According to BSE on r2SCAN, Ho2CF2 (P-3m1) has a C K-edge linear dichroism of 1.71 Mb and an energy of the first C K-edge peak below the conduction band minimum (BSE) of -2.5 eV.

According to r2SCAN+U, FeCoSbO₆ (#163) has an E_hull of 117 meV atom⁻¹, a density of 5.99 g/cm³ and a formation energy E_f calculated with spin–orbit coupling (SOC) of -1.347 eV per atom.

At the DFT (r2SCAN) level, Rh2ZrGa (I4/mmm) shows a Rh 4d PDOS at E_F (states/eV/Rh atom) of 0.21, a Zr 4d PDOS at E_F (states/eV/Zr atom) of 0.28, a Ga 4s PDOS at E_F (states/eV/Ga atom) of 0.015 and a Ga 4p PDOS at E_F (states/eV/Ga atom) of 0.22.

According to r2SCAN+U, MnMgSiO₅ (#2) has a Néel temperature of 23 K, a mean-field ordering temperature of 55 K and a Curie–Weiss θ of -22 K.

According to DFT (r2SCAN), In₅MnZr (#123) has an enthalpy of formation of -0.17 eV per atom.

According to r2SCAN+rVV10 shifted to the HSE06 gap, ScNpCl6 (C2/m) has a refractive index for 589 nm light polarised parallel to the b-axis of 1.82, a refractive index n for 589 nm light polarised at 25° to the c axis of 1.93 and a RI at 589 nm (vibration direction 41° from a) of 2.00.

Measurements on BeTe (F-43m) find a band gap of 2.7 eV (zincblende). According to HSEsol, BeTe (#216) has a calculated band gap E_g of 2.53 eV.

At the DFT (r2SCAN) level, Bi₂LuO₄Br (#123) shows a Pugh's ratio B/G of 1.77, a longitudinal acoustic velocity of 3.88 km/s, a v_t of 2.20 km/s, an average speed of sound of 2.45 km/s, a Debye temperature of 283 K and a minimum lattice thermal conductivity κ_min of 0.70 W/mK.

At the r2SCAN+rVV10 level, RbGdCuSe3 (Cmcm) shows an occupied Cu 3d band center relative to the Fermi level of -2.25 eV, a 4p-projected electron count per Se site in the occupied bands of 4.8 and an occupied Se 4p band center relative to the Fermi level of -1.99 eV.

According to SevenNet-0 (machine-learned potential), brownmillerite Fe₂Sr₂O₅ (#57) (under uniaxial strain of +1.6% in the [010] direction, other dimensions fixed) has an elastic strain energy of 1.867 meV atom⁻¹ and a σ_uniaxial (tensile > 0) of 2.623 GPa.

At the r2SCAN+rVV10 with HSE06 band edges level, a F substitutional on O in C₁₂H₆Li₂O₄ (#14) (Wyckoff position 4e at (0.1, 0.67, 0.57)) (remark: further charges may be stable) shows a (+/0) donor level above the valence band of 1.80 eV and a (+/0) donor level below the conduction band of 1.46 eV.

At the DFT (r2SCAN) level, BaSiO₃ (#15) (T = 600 K) shows a lattice thermal conductivity along the a axis of 1.4 W/mK, a b-axis lattice thermal conductivity of 1.3 W/mK and a κ_ph ∥ c of 1.6 W/mK.

At the hybrid DFT (HSE06) level, Cs2RbNpF8 (I-4m2) shows a calculated direct band gap of 3.38 eV.

At the DFT (r2SCAN) level, GaAl3N4 (P-43m) (at 300 K) shows a third-order force as a percentage of the second-order force for classical thermal displacements of 12, a percentage contribution of four-phonon processes to the scattering of heat-carrying phonons of 2 and a coherences' conductivity κ_C as a percentage of total lattice thermal conductivity of 1.

At the DFT (r2SCAN) level, In₉Ir₄Y₁₁ (#65) shows an average volume per atom of 24.4 Å3/atom.

According to r2SCAN+rVV10, MoH₅C₉O₃F₃ (#1) has an average electron effective mass of 24.00 m₀.